First-principles data

Ta24W7Sb (Fmmm), dilute Sb solute by r²SCAN => dissolution energy of the dopant 0.08 eV, dopant solution energy at the solubility limit 0.99 eV, volume change per dopant atom 4.8 Å3
Mn5Ni (Amm2) by r²SCAN => heat of formation -0.07 eV atom⁻¹
orthorhombic perovskite strontium zirconate (Pnma), vacancy-mediated Sr self-diffusion, ion charge: 2, path: the easiest that leads in all three directions by r²SCAN on a learned potential's paths => 3D migration barrier 3.39 eV
EuMnO3 (Pnma) by vdW-DF-cx => average volume per atom 10.9 A^3/atom [experiment: volume 11.67 Å³/atom (diffraction)]